Calculated properties

r²SCAN predicts that LaCu11Ga in C2/m has a volume of 13.6 Å³/atom.

GGA-PBEsol gives ordered HfZr0.5Ti0.5N in #6 (superlattice period 1 + 1) a volume of 14.7 Å³/atom.

GGA-PBEsol gives Nb8Ni in #139 a volume of 16.7 Å³/atom.

PET-OMat-S (machine-learned potential) predicts that Zr4RhGa in #97 has a volume of 20.0 Å³/atom.

r²SCAN predicts that Cu3PS4 in P-43m has a volume of 17.2 Å³/atom. Experiment gives Cu3PS4 (Pmn21) a volume of 17.52 Å³/atom (diffraction).

Stillinger-Weber (force field) predicts that ordered Hg0.25Zn0.75Te0.75S0.25 in #8 has a volume of 27.3 Å³/atom.

optB88-vdW predicts that YSc2InC in #123 has a volume of 20.5 Å³/atom.

LAK gives ordered MgSe0.5Te0.5 in #166 (ε_[1-100] = +1%, uniaxial) a volume of 24.0 Å³/atom.

r2SCAN+U predicts that AcFeIrO6 in #149 has a volume of 14.0 Å³/atom.

MACE-MPA-0 (machine-learned potential) gives Cd3SnTe4 in R-3m a volume of 29.8 Å³/atom.

MACE-MPA-0 (machine-learned potential) predicts that Sc4In3Ge in #25 has a volume of 23.0 Å³/atom.

r²SCAN gives natrochalcite-type RbH3Cu2S2O10 (remark: not the ground state) a volume of 11.0 Å³/atom.